Crystal & Symmetry & Case & Functional & Remark & Result & expt. \\
\hline
KInSe2 & C2/c & on the r2SCAN+rVV10 structure & G0W0@r²SCAN & - & theoretical energy band gap 3.14 eV & KInSe2 (C2/c): optical gap = 2.71 eV (at an unstated temperature, from a Tauc plot of absorption, on a film) \\
YInS3 & #161 & - & DFT-r2SCAN & - & volumetric mass density 4.160 g/cm³; average nearest-neighbor distance ⟨dNN⟩ 2.597 Å; a 6.776 Å; lattice parameter c 18.06 Å; avg. distance from S to its 4 NNs 2.701 Å & - \\
karrooite (MgTi2O5) & - & Ni at the Mg position, in the growth that favours it most & r²SCAN with HSE06 band edges & - & formation energy at the VBM for charge state +3 -2.82 eV; formation energy at the VBM for charge state +2 -2.38 eV; formation energy at the VBM for charge state +1 -1.37 eV; formation energy at the VBM for charge state -2 9.34 eV & - \\
BiVO3F & #14 & - & r²SCAN+U & - & spin splitting between the valence band edges 1.37 eV; CBM offset between the two spin channels 0.71 eV & - \\
Al2CS & #6 & - & DFT-r2SCAN & - & volumetric mass density 2.67 g/cm³; energy relative to competing phases 35 meV per atom; atomisation energy per atom 5.13 eV atom⁻¹ & - \\
C12H14N4O6Cd & #2 & - & DD-r²SCANH & - & theoretical Eg^dir 6.006 eV & - \\
C22H40N14S4 & P-1 & - & r²SCAN+rVV10 & - & number of 2p electrons per carbon atom in filled states 2.7; DOS-weighted average of E − E_VBM over occupied C 2p states -5.27 eV; number of 1s electrons per hydrogen atom in filled states 0.6; DOS-weighted average of E − E_VBM over occupied H 1s states -6.06 eV; number of 2p electrons per nitrogen atom in filled states 3.8; DOS-weighted average of E − E_VBM over occupied N 2p states -5.03 eV & - \\
Sr3IrAg & #12 & - & DFT-r2SCAN & - & DOS at EF with SOC 0.61 per eV per atom & - \\
Nd3Tb3CrSbTe & P-6 & - & DFT-PBEsol & - & E_form -0.53 eV atom⁻¹ & - \\
ZnGe2P2 & #5 & - & r²SCAN+rVV10 & - & E_form -0.21 eV atom⁻¹ & - \\
FrCoCl3 & P63/mmc & - & r²SCAN+U+rVV10 shifted to the HSE06 gap & - & direct absorption onset at α = 1 μm⁻¹ 4.46 eV; theoretical E_onset − Eg 0.11 eV; direct absorption onset at α = 10 μm⁻¹ 5.24 eV; direct-transition absorption coefficient α(589 nm) 0.00 per μm; limiting efficiency of a 0.5-micrometre-thick solar cell based on the direct absorption spectrum 0.0 % & - \\
SnReTe4 & #12 & - & r²SCAN+rVV10 & - & volume per atom 28.7 Å3/atom & - \\
Bi4V2O11 & Cm & electrons & HSE06 + SOC & - & max. power factor/τ (T = 300 K) 4.2 ×10¹⁰ W/(m K² s); max. power factor/τ (T = 600 K) 10 ×10¹⁰ W/(m K² s); max. power factor/τ (T = 900 K) 16 ×10¹⁰ W/(m K² s) & - \\
CdSiP2 & I-42d & - & DFT-r2SCAN & - & me* 0.36 m0 & - \\
double perovskite Sr2ZnWO6 & #14 & H interstitial & r²SCAN with HSE06 band edges & The perfect crystal gains by a distortion that a defect or a carrier set off in another calculation, so it is probably unstable at 0 K, and these numbers are for the undistorted form & 0–0 transition energy for hole capture starting from charge state 0 3.66 eV; Franck–Condon shift for hole capture at charge 0 0.98 eV; average phonon energy for hole capture in charge state 0 73 meV; lower-bound estimate of the Huang–Rhys parameter S for hole trapping in charge state 0 13.5; ΔEb (classical, nonradiative hole capture, q = 0) 1.84 eV; free-to-bound emission peak (radiative hole capture, initial q = 0) 2.68 eV & - \\
Pt5CdAs & #123 & - & DFT-r2SCAN & - & modulus of rigidity (G) 63.9 GPa; elastic modulus 174 GPa; Poisson's ratio σ 0.36; volumetric mass density 16.9 g/cm³; bulk modulus −V(∂P/∂V) 204 GPa; universal anisotropy index A^U 0.53 & - \\
BaPt3Zn2 & Cmmm & - & optB86b-vdW & - & E_form -0.61 eV atom⁻¹ & - \\
sinoite (Si2N2O) & - & N vacancy neighboring F at the O position & DFT-r2SCAN & F_O–v_N(0) can rearrange into a lower defect; F_O–v_N can rearrange into a lower defect & metastable transition level ε(1+/0) measured from the VBM 1.44 eV & - \\
Fm-3m PbSe(100) on Fm-3m SrSe(100) & - & - & r²SCAN+rVV10 with HSE06 band edges & - & VBO (PbSe − SrSe) 1.33 eV; CBO (PbSe − SrSe) -1.30 eV & - \\
Mg2CoCl6 & #162 & - & DFT-HSE06 & - & max. abs. magnetic moment per Co atom (within atomic spheres) 2.69 μ_B & - \\
KNa2PuBr6 & #146 & - & DFT-HSE06 & - & theoretical minimum direct band gap 3.56 eV & - \\
Y6Pt5Au & #65 & - & DFT-r2SCAN & - & bare conduction-electron plasma energy Ep 6.29 eV; unscreened plasma energy (minimum over polarisation directions) 6.14 eV; lowest volume plasmon energy Ep 10.97 eV; localised surface plasmon Q factor (−ε1/ε2) for 633 nm light 0.25; solar absorptance of an opaque sample 38 %; visible light transmittance of a 10 nm film 46 % & - \\
Ac2AgUS6 & #146 & - & DFT-HSE06 & - & theoretical minimum direct band gap 2.35 eV & - \\
Mn3Co & #123 & - & DFT-r2SCAN & - & modulus of rigidity (G) 72.0 GPa; elastic modulus 176 GPa; Poisson's ratio σ 0.22; volumetric mass density 7.19 g/cm³; bulk modulus −V(∂P/∂V) 105 GPa; universal anisotropy index A^U 2.4 & - \\